When In₂Cu₂Co₂TiZr (P4̄m2) is calculated with LDA, the V/N is 14.3 Å3/atom.
We ran r2SCAN on Y2Fe14Ga3C2 (C2/m) and found that its V/N is 13.2 Å3/atom.
When CoTa₈Si₃ (P422) is calculated with r2SCAN, the V/N is 15.9 Å3/atom.
We ran PET-OMAD-S (machine-learned potential) on InBiO4 (P2/c) (-1.5% biaxial strain in the (001) plane) and found that its V/N is 12.9 Å3/atom.
When AgBr2Cl6 (C2/c) is calculated with r2SCAN+rVV10, the V/N is 30.9 Å3/atom.
We ran HSE06 on GaAlHgSe₂Te₂ (C2) and found that its V/N is 29.6 Å3/atom.
When CaB2O4 (Pbcn) is calculated with r2SCAN, the V/N is 11.0 Å3/atom. In the lab, it shows a volume of 10.98 Å³/atom (diffraction).
We ran r2SCAN on MnTiSb (P4/nmm) and found that its V/N is 18.5 Å3/atom.
We ran rigid-ion Morse (force field) on LiNbO3-type ZnGeO₃ and found that its V/N is 9.4 Å3/atom.
We ran r2SCAN+D3(BJ)-ATM on SnZnKRb (P2₁/m) (under biaxial strain of +3.6% in the (001) plane) and found that its V/N is 37.4 Å3/atom.
We ran PET-OMAD-S (machine-learned potential) on GaN (Cmc2₁) and found that its V/N is 11.4 Å3/atom. Experimentally, GaN (P63mc) has a volume of 11.52 Å³/atom (diffraction).
When NbV3 (P4/nmm) is calculated with AM05, the V/N is 14.2 Å3/atom.
When a random solid solution of Mn₀.₂₃₈Mg₁.₇₆₂Si (Fm3̄m) is calculated with r2SCAN, the V/N is 20.7 Å3/atom.
We ran B3LYP on scheelite LuLiF₄ and found that its V/N is 11.8 Å3/atom.
We ran HSE06 on SrAsH (R3m) (under biaxial strain of +1.5% in the (0001) plane) and found that its V/N is 22.8 Å3/atom.
When P (R3̄m) (P = 4 GPa) is calculated with rVV10, the V/N is 21.1 Å3/atom. As measured, P (Cmce) at ambient pressure has a volume of 19.03 Å³/atom (293 K, diffraction).